* AuRhSe2 in R-3m: PBEsol Hill shear modulus 25.42 GPa, E_VRH 70.19 GPa, stiffness matrix element C11 116.9 GPa, stiffness matrix element C12 57.93 GPa, stiffness matrix element C13 86.57 GPa, stiffness matrix element C33 279.1 GPa
* Nb3TiN3 in Immm: SevenNet-l3i5 (machine-learned potential) Hill shear modulus 114.4 GPa, E_VRH 298.6 GPa, νH 0.305, vL (polycrystal) 7.429 km/s, vt (polycrystal) 3.937 km/s, Debye temperature from elastic constants 574.7 K
* Cr2TiVN4 in Cm: PET-OMat-S (machine-learned potential) Hill shear modulus 105.8 GPa, E_VRH 278.1 GPa, νH 0.315, vL (polycrystal) 8.082 km/s, vt (polycrystal) 4.204 km/s, Debye temperature from elastic constants 673.9 K
* CsAcF4 in P4/mmm: PBEsol Hill shear modulus 23.49 GPa, E_VRH 61.20 GPa, stiffness matrix element C11 103.3 GPa, stiffness matrix element C12 32.22 GPa, stiffness matrix element C13 29.77 GPa
* W6PtAl in Pm-3: PET-MAD-S 1.6 (machine-learned potential) Hill shear modulus 136.6 GPa, E_VRH 344.4 GPa, stiffness matrix element C11 511.9 GPa, stiffness matrix element C12 103.6 GPa, stiffness matrix element C44 103.8 GPa, νH 0.261
* V4Co in Fmmm, at 12 GPa: MACE-MPA-0 (machine-learned potential) Hill shear modulus 67.64 GPa, E_VRH 185.8 GPa, νH 0.374, vL (polycrystal) 6.804 km/s, vt (polycrystal) 3.056 km/s, Debye temperature from elastic constants 447.7 K
* ordered Hf1.5Ti1.5In in C222: PBEsol Hill shear modulus 61.72 GPa, E_VRH 156.8 GPa, maximum phonon frequency at Γ (simulation cell) 240.4 cm-1, ΔE_mix vs. I4/mmm Ti3In and I4/mmm Hf3In 23.16 meV per atom, νH 0.270, vL (polycrystal) 4.482 km/s
* ordered CGe0.5Si3.5 in Imm2: PET-OMat-S (machine-learned potential) Hill shear modulus 69.44 GPa, E_VRH 172.1 GPa, νH 0.239, hardness (Vickers, empirical estimate) 10.49 GPa, vL (polycrystal) 8.236 km/s, vt (polycrystal) 4.823 km/s
* Ca3In2Ge in Cmmm: PET-MAD-S 1.6 (machine-learned potential) Hill shear modulus 23.51 GPa, E_VRH 58.61 GPa, νH 0.246, vL (polycrystal) 4.009 km/s, vt (polycrystal) 2.326 km/s, Debye temperature from elastic constants 256.4 K
* Hf3S5Se in Cm: PET-MAD-S 1.6+D3(BJ) (machine-learned potential) Hill shear modulus 22.47 GPa, E_VRH 55.23 GPa, νH 0.229
* B4PAsSb2 in R3m: PET-OMAD-S+D3(BJ) (machine-learned potential) Hill shear modulus 86.50 GPa, E_VRH 211.3 GPa, stiffness matrix element C11 246.1 GPa, stiffness matrix element C12 67.78 GPa, stiffness matrix element C13 60.32 GPa, stiffness matrix element C33 270.3 GPa
* HfNi4 in I4/m: MACE-MPA-0 (machine-learned potential) Hill shear modulus 57.62 GPa, E_VRH 153.4 GPa, stiffness matrix element C11 208.7 GPa, stiffness matrix element C12 102.2 GPa, stiffness matrix element C13 129.2 GPa, stiffness matrix element C33 234.1 GPa
* Pb3Nb2ZrO9 in P-3m1: MACE-MPA-0 (machine-learned potential) Hill shear modulus 48.18 GPa, E_VRH 130.6 GPa, stiffness matrix element C11 212.2 GPa, stiffness matrix element C12 112.4 GPa, stiffness matrix element C13 126.1 GPa, stiffness matrix element C33 205.0 GPa
* BeCu2SiS4 in Ama2: PET-OMAD-S (machine-learned potential) Hill shear modulus 40.25 GPa, E_VRH 105.4 GPa, maximum phonon frequency at Γ (simulation cell) 568.5 cm-1, total energy with respect to the I-42m-ordered phase 0.460 meV per atom, νH 0.309, vL (polycrystal) 6.262 km/s
* La2SeSHF in P3m1, 1/1 superlattice: SevenNet-l3i5 (machine-learned potential) Hill shear modulus 37.39 GPa, E_VRH 96.32 GPa, maximum phonon frequency at Γ (simulation cell) 919.7 cm-1, νH 0.288, vL (polycrystal) 4.693 km/s, vt (polycrystal) 2.560 km/s
* TaNbN2 in Pmm2: PET-MAD-S 1.6 (machine-learned potential) Hill shear modulus 214.6 GPa, E_VRH 510.8 GPa, νH 0.190, vL (polycrystal) 6.965 km/s, vt (polycrystal) 4.308 km/s, Debye temperature from elastic constants 639.2 K
* YInIr2O7 in Imma: SevenNet-l3i5 (machine-learned potential) Hill shear modulus 78.39 GPa, E_VRH 206.8 GPa, νH 0.319, vL (polycrystal) 5.796 km/s, vt (polycrystal) 2.988 km/s, Debye temperature from elastic constants 434.6 K
* rock-salt CsF in Fm-3m: PBEsol Hill shear modulus 10.95 GPa, E_VRH 28.81 GPa, stiffness matrix element C11 50.34 GPa, stiffness matrix element C12 13.80 GPa, stiffness matrix element C44 7.68 GPa, νH 0.315; vs experiment: shear modulus 9.61 GPa (NaCl structure, polycrystal, 298 K, Voigt-Reuss-Hill average of single-crystal constants, from single-crystal elastic constants), Young's modulus 25.41 GPa (NaCl structure, polycrystal, 298 K, Voigt-Reuss-Hill average of single-crystal constants, from single-crystal elastic constants), C11 44.06 GPa (NaCl structure), C12 13.8 GPa (NaCl structure, single crystal, 298 K, adiabatic, ultrasonic), C44 7.75 GPa (300 K), Poisson's ratio 0.318 (Voigt-Reuss-Hill average of Haussühl's measured elastic constants)
* Fe3Zn in Fm-3m: r2SCAN (remark: doubtful: the cell is unstable against strain in DFT) Hill shear modulus 48.50 GPa, E_VRH 132.0 GPa, stiffness matrix element C11 174.1 GPa, stiffness matrix element C12 150.2 GPa, stiffness matrix element C44 110.8 GPa, νH 0.361
* IrCo3Ni2 in P3m1: PET-OMat-S (machine-learned potential) Hill shear modulus 100.6 GPa, E_VRH 257.6 GPa, stiffness matrix element C11 358.6 GPa, stiffness matrix element C12 139.4 GPa, stiffness matrix element C13 105.1 GPa, stiffness matrix element C33 350.8 GPa
* Hf3ZrIn2C2 in P-3m1, P-3m1 order with 17% unlike pairs: PET-OMat-S (machine-learned potential) Hill shear modulus 80.53 GPa, E_VRH 197.9 GPa, maximum phonon frequency at Γ (simulation cell) 589.4 cm-1, total energy with respect to the P3m1-ordered phase 0.070 meV per atom, νH 0.229, vL (polycrystal) 4.742 km/s
* NbRuAu in Cmcm: MACE-MPA-0 (machine-learned potential) Hill shear modulus 49.77 GPa, E_VRH 136.6 GPa, νH 0.373, vL (polycrystal) 4.342 km/s, vt (polycrystal) 1.956 km/s, Debye temperature from elastic constants 257.3 K
* Ta3TiV6W2 in R3m: PET-OMAD-S (machine-learned potential) Hill shear modulus 53.57 GPa, E_VRH 146.8 GPa, maximum phonon frequency at Γ (simulation cell) 391.8 cm-1, ΔE_mix vs. R-3m Ta2V3W and R-3m Ti2V3W 1.646 meV per atom, νH 0.370, vL (polycrystal) 4.737 km/s
* Lu2TeSeH2 in P-6m2, 1 + 1 superlattice: PET-OMat-S (machine-learned potential) Hill shear modulus 54.16 GPa, E_VRH 129.5 GPa, stiffness matrix element C11 132.7 GPa, stiffness matrix element C12 40.24 GPa, stiffness matrix element C13 34.54 GPa, stiffness matrix element C33 154.2 GPa
* ordered InP0.6Sb0.4 in R3m: PET-OMAD-S (machine-learned potential) Hill shear modulus 23.22 GPa, E_VRH 60.78 GPa, stiffness matrix element C11 85.75 GPa, stiffness matrix element C12 36.53 GPa, stiffness matrix element C13 33.17 GPa, stiffness matrix element C33 99.43 GPa
* Y2IrNi3 in R-3m: PET-OMat-S (machine-learned potential) Hill shear modulus 54.60 GPa, E_VRH 144.0 GPa, stiffness matrix element C11 206.2 GPa, stiffness matrix element C12 97.62 GPa, stiffness matrix element C13 91.01 GPa, stiffness matrix element C33 222.4 GPa
* SrPtZn in P63/mmc: SevenNet-l3i5 (machine-learned potential) Hill shear modulus 15.90 GPa, E_VRH 43.80 GPa, stiffness matrix element C11 104.6 GPa, stiffness matrix element C12 78.84 GPa, stiffness matrix element C13 49.41 GPa, stiffness matrix element C33 51.11 GPa
* AgNiSn in F-43m: PET-OMat-S (machine-learned potential) Hill shear modulus 24.18 GPa, E_VRH 66.80 GPa, stiffness matrix element C11 128.4 GPa, stiffness matrix element C12 76.15 GPa, stiffness matrix element C44 22.98 GPa, νH 0.381
* MoV2Ge in Ama2: PET-OMat-S (machine-learned potential) Hill shear modulus 91.01 GPa, E_VRH 235.0 GPa, νH 0.291, vL (polycrystal) 6.220 km/s, vt (polycrystal) 3.376 km/s, Debye temperature from elastic constants 464.6 K
* MgSc2Ni in P4/mmm: PET-OMat-S (machine-learned potential) Hill shear modulus 31.74 GPa, E_VRH 81.32 GPa, stiffness matrix element C11 125.0 GPa, stiffness matrix element C12 40.93 GPa, stiffness matrix element C13 49.10 GPa, stiffness matrix element C33 61.53 GPa
* CoP2O6 in P-31m, in the CoAs2O6 lattice: r2SCAN Hill shear modulus 72.47 GPa, E_VRH 175.9 GPa, stiffness matrix element C11 298.9 GPa, stiffness matrix element C12 91.70 GPa, stiffness matrix element C13 10.77 GPa, stiffness matrix element C33 165.4 GPa
* SrAu2Al3 in P6/mmm: PET-OMAD-S (machine-learned potential) Hill shear modulus 43.14 GPa, E_VRH 110.5 GPa, stiffness matrix element C11 127.9 GPa, stiffness matrix element C12 45.24 GPa, stiffness matrix element C13 60.40 GPa, stiffness matrix element C33 184.7 GPa